HSE06 hybrid DFT gives Li3CeY2S6 [C2/m] a calculated band gap E$_g$ of 2.7 eV.
r2SCAN meta-GGA predicts that Ta6RhIr [Pm-3] has a calculated band gap E$_g$ of 0.0 eV.
HSE06+D3 predicts that As15Te2S16Br15 [P1] has a calculated band gap E$_g$ of 1.3 eV.
r2SCAN meta-GGA predicts that Ba$_3$OTe$_2$ [#129] has a calculated band gap E$_g$ of 2.1 eV.
vdW-DF-C09 gives FeNiP [P-62m] (+3.6% shear strain between [11-20] and [0001]) a calculated band gap E$_g$ of 0.0 eV.
HSE06 hybrid DFT gives a (010)-oriented surface of Ca$_2$Ni [#62] (slab thickness = 3.9 Å) a calculated band gap E$_g$ of 0.0 eV.
HSE06 hybrid DFT predicts that Ba$_2$MnSe$_3$ [#62] has a calculated band gap E$_g$ of 2.5 eV.
HSE06 hybrid DFT predicts that YCmV$_2$O$_8$ [#119] has a calculated band gap E$_g$ of 4.0 eV.
HSE06 hybrid DFT gives Zn$_2$Hg$_3$SeTe$_4$ [#5] a calculated band gap E$_g$ of 0.6 eV.
DFT-LDA predicts that MgInSnSb [P4mm] (+1.5% uniaxial strain along [001]) has a calculated band gap E$_g$ of 0.0 eV.
r²SCAN+U gives MnSeO$_3$ (manganese selenite) [#14] a calculated band gap E$_g$ of 3.3 eV.
HSEsol predicts that Y$_3$PtIn$_5$ [#189] has a calculated band gap E$_g$ of 0.0 eV.
r²SCAN+D3(BJ)-ATM+SOC predicts that Cd$_2$Zn$_2$S$_3$Te [#160] has a calculated band gap E$_g$ of 0.0 eV.
optB86b-vdW gives SrAl4O7 [C2/c] (+2% uniaxial strain along [010], other dimensions held) a calculated band gap E$_g$ of 3.7 eV. Experimentally, SrAl4O7 (C2/c) has an optical gap of 5.11 eV (powder, doped with 15% Dy3+, combustion synthesis, UV absorption).
HSE06 hybrid DFT gives Fe5In2Si [Fmmm] (on the lattice of Fe5Al2Si) a calculated band gap E$_g$ of 0.0 eV.
N12 gives a (110) film of Ir2CoZn (about 8 Å thick, with Fe for the outermost Co) a calculated band gap E$_g$ of 0.0 eV.
HSE06 hybrid DFT predicts that BiCrF$_5$ [#15] has a calculated band gap E$_g$ of 3.5 eV.
PBEsol+DMFT gives MgRu$_4$Ga$_3$ [#166] a calculated band gap E$_g$ of 0.0 eV.
GW (G0W0 from r²SCAN) predicts that Bi$_2$GeTe$_4$ [#166] has a calculated band gap E$_g$ of 1.0 eV. Experiment gives Bi2GeTe4 (R-3m) a band gap of 0.2 eV.
r2SCAN meta-GGA predicts that Pb$_4$Os$_6$O$_{19}$ [#197] has a calculated band gap E$_g$ of 0.0 eV.
r2SCAN meta-GGA predicts that CaSn$_5$ [#71] has a calculated band gap E$_g$ of 0.0 eV.
HISS+SOC predicts that Zn$_2$GeSiP$_4$ [#121] (in the Zn$_2$GeSiAs$_4$ lattice) has a calculated band gap E$_g$ of 1.1 eV.
HSE06@PBE predicts that BaAl2ZrO6 [R32] (at 3 GPa) has a calculated band gap E$_g$ of 5.0 eV.
r²SCANh predicts that Ca$_{16}$GaGe$_{15}$O$_{48}$ [#2] has a calculated band gap E$_g$ of 0.0 eV.